[DFT-HSE06] PuLa3K4Te8 [R-3m, #166]: calculated bandgap = 1.91 eV
[r2SCAN+rVV10 with HSE06 band edges] β-ThCl4, lanthanum replacing thorium (LaTh), at the defect's most favorable μ limit (remark: further charges may be stable): defect formation energy of the 0 charge state for EF at the valence band edge = 1.60 eV, defect formation energy of the -1 charge state for EF at the valence band edge = 2.82 eV
[r2SCAN with HSE06 band edges] wolframite-type TaScO4, cobalt replacing scandium (CoSc): N_unpaired (q = +3) = 3, N_unpaired (q = +2) = 2, N_unpaired (q = +1) = 1, N_unpaired (q = 0) = 4, N_unpaired (q = -1) = 3, N_unpaired (q = -2) = 2
[DFT-r2SCAN] Mg6IrPt5 [Cmmm]: average Mg Bader charge = 1.62 e, average Ir Bader charge = -1.71 e, average Pt Bader charge = -1.61 e
[r2SCAN+rVV10] LiK2AsBr6 [R-3, #148]: V/N = 29.0 Å³/atom
[r2SCAN+rVV10] Bi2La3Se [Immm, #71]: volume-normalised absorption cross-section of a small spherical particle in water over 400–700 nm = 11 μm²/μm³, volume-normalised absorption cross-section of a small spherical particle in water over 700–1350 nm = 5.0 μm²/μm³
[DFT-HSE06] BaEr2CuO5 [Pnma] (remark: 4f moments left out): maximum absolute site-projected moment within Cu spheres = 0.71 μB
[DFT-r2SCAN] a-Fe52B32Co16 (remark: a learned potential made the glass): specific mass = 7.30 g/cc
[r2SCAN with HSE06 band edges] γ-Y2Si2O7, carbon replacing oxygen (CO), Wyckoff position 2a (0, 0, 0) (remark: further charges may be stable): 300 K emission peak width (FWHM) for capture of a VBM hole by the -1 charge state = 0.78 eV
[DFT-r2SCAN] Ga7PtLa2 [P-4m2, #115]: spectral width of the hyperbolic regime = 0.00 eV, average imaginary part of the interband relative permittivity (800–2500 nm) = 47
[DFT-r2SCAN] chalcopyrite InCuSe2: V/N = 24.6 Å³/atom; vs expt.: volume = 24.29 Å³/atom (diffraction)
[r2SCAN with HSE06 band edges] Ba2MgB6O12 [R-3], Mg vacancy: ZPL (e⁻ capture at q = -1) = 4.84 eV, relaxation energy for electron capture in charge state -1 = 1.49 eV, avg. phonon energy (e⁻ capture at q = -1) = 105 meV, classical barrier height Eb for radiationless electron capture at defect charge -1 = 1.88 eV, PL peak position for radiative electron capture by the -1 charge state = 3.35 eV, FWHM at room temperature of the luminescence from electron capture by a centre of charge -1 = 0.95 eV